First-principles data

IrS2 in No. 62 by r²SCAN+D3 => volume 16.6 Å³/atom [lab value: volume 16.54 Å³/atom (diffraction)]
NiTa4S8 in P-3m1 by r²SCAN+rVV10 => volume 17.9 Å³/atom